Simulation summary

compound  space group  case  theory  mean atomic volume [Å³/atom]  experimental value
zinc blende ZnO  -  [110] axis strained uniaxially by -2.4%  optB86b-vdW  12  unstrained ZnO (P63mc): volume 11.90 Å³/atom (293 K, diffraction)
rhombohedral Ca4Rh9Ga5  R-3m  -  r²SCAN  17  -
LiAgSn2F10·2H2O  P1  -  r²SCAN  12  -
monoclinic Li3SbNi2O6  C2/m  -  SevenNet-0 (machine-learned potential)  10  volume 9.40 Å³/atom (298 K, diffraction)